{"compound": "VW", "space_group": "Fd-3m", "method": "HISS+SOC", "calculated VBM–CBM gap [eV]": 0.00}
{"compound": "Li₂AgAsSeS₃", "space_group": "Cm", "system": "+1.2% (100) biaxial strain", "method": "HSE06 hybrid DFT", "calculated VBM–CBM gap [eV]": 2.46}
{"compound": "Sc4PdCu2Ag", "space_group": "R-3m", "method": "r2SCAN meta-GGA", "calculated VBM–CBM gap [eV]": 0.00}
{"compound": "Mg2ZnSe2Te", "space_group": "I-4m2", "system": "+2.25% shear strain between [100] and [001]", "method": "vdW-DF2", "calculated VBM–CBM gap [eV]": 1.59}
{"compound": "BaLaCuO₄", "space_group": "I4mm", "system": "+1% (001) biaxial strain", "method": "r2SCAN meta-GGA", "calculated VBM–CBM gap [eV]": 0.00}
{"compound": "Rb₃Sr₂CeO₆", "space_group": "C2/m", "method": "r2SCAN meta-GGA", "calculated VBM–CBM gap [eV]": 0.00}
{"compound": "GaIn₃P₂Sb₂", "space_group": "Amm2", "method": "HISS", "calculated VBM–CBM gap [eV]": 0.64}
{"compound": "Ga₂F₃", "space_group": "C2/m", "method": "PBEsol0", "calculated VBM–CBM gap [eV]": 3.83}
{"compound": "Cu₄SnPbS₄Se₂", "space_group": "Cm", "method": "DFT-LDA", "calculated VBM–CBM gap [eV]": 0.00}
{"compound": "Ta8Ir", "space_group": "I4/mmm", "system": "on the lattice of V8Ir", "method": "optB88-vdW", "calculated VBM–CBM gap [eV]": 0.00}
{"compound": "Zr2MoRh", "space_group": "P4/mmm", "method": "HISS", "calculated VBM–CBM gap [eV]": 0.00}
{"compound": "rutile-type SiO₂", "method": "GW (G₀W₀@PBEsol)", "calculated VBM–CBM gap [eV]": 8.18, "observed": "optical gap 8.75 eV (single crystal, 290 K, optical absorption threshold)"}